DFT results

crystal & symmetry & system & theory & remark & result & experiment \\
\hline
monoclinic ZrO2 & P21/c & - & BLYP & - & elastic constant C33 271 GPa; elastic constant C44 64.6 GPa; elastic constant C66 106 GPa & - \\
magnesium cyanamide & P6$_3$/mmc, hexagonal & electron transport & HSE06 + SOC & - & Seebeck coefficient at 600 K (doping 1e+18 per cm³) -666 μV/K; Seebeck coefficient at 600 K (doping 1e+19 per cm³) -468 μV/K; Seebeck coefficient at 600 K (doping 1e+20 per cm³) -274 μV/K; Seebeck coefficient at 600 K (doping 1e+21 per cm³) -112 μV/K & - \\
Sr$_2$IrZn & R3m, rhombohedral & - & r²SCAN+rVV10 & - & states at the Fermi level per eV per atom of its element (Sr 4d) 0.71; states at the Fermi level per eV per atom of its element (Ir 5d) 0.69; states at the Fermi level per eV per atom of its element (Zn 3d) 0.026 & - \\
WC-type ruthenium monoboride & - & - & DFT-r2SCAN & metallic, and in good metals electrons carry most of the heat & electronic thermal conductivity by Wiedemann Franz at 300 K 110 W/(m K); bulk over shear modulus 1.69; longitudinal sound speed 7.94 km/s; transverse sound speed 4.57 km/s; mean sound speed 5.08 km/s; Debye temperature 700 K; minimum lattice thermal conductivity 2.0 W/(m K) & - \\
9R-zinc(II) sulfide & - & - & DFT-r2SCAN & - & elastic constant C13 44.99 GPa; elastic constant C33 149.8 GPa; elastic constant C44 30.08 GPa; Poisson's ratio (Hill average) 0.304; longitudinal speed of sound in a polycrystal 5.514 km/s; transverse speed of sound in a polycrystal 2.928 km/s & ZnS (F-43m): transverse speed of sound = 2.78 km/s (from the shear modulus and density); ZnS (phase not stated): Poisson's ratio = 0.29; ZnS (sphalerite, F-43m): longitudinal speed of sound = 5.31 km/s (mean value for mineral) \\
LaCu$_2$CmO$_4$ & P$\bar{3}$m1, trigonal & - & r²SCAN shifted to the HSE06 gap & - & refractive index at 589 nm (across c) 2.22; refractive index at 589 nm (along c) 2.07 & - \\
V$_5$Se$_4$ & I4/m, tetragonal & at 8 GPa & DFT-PBEsol & - & density of states within about 0.2 eV of the Fermi level 0.644 states/eV per atom & - \\
TaW & Pm$\bar{3}$m, cubic & dilute Si dopant & DFT-r2SCAN & it replaces W; with a chemical potential of -0.18 eV for the replaced atom & heat of solution from its element -0.68 eV & - \\
Fe$_6$O$_5$F$_7$ & P1, triclinic & - & r²SCAN+U & - & energy above hull 43 meV/atom; density 4.53 g/cm³ & - \\
Sr2Ag3InGa4 & P-4m2 & - & DFT-r2SCAN & - & permittivity at 633 nm (ε1) -9.9; permittivity at 633 nm (ε2) 13 & - \\
barium hexafluorostannate & R$\bar{3}$m, rhombohedral & - & DFT-HSE06 & - & theoretical least direct gap 7.61 eV & - \\
La$_4$AuGa$_{12}$ & Im$\bar{3}$m, cubic & - & DFT-r2SCAN & - & plasma frequency 3.92 eV; rms Fermi velocity 6.12 ×10⁵ m/s; resistivity times mean free path 21.3 ×10⁻¹⁶ Ω m² & - \\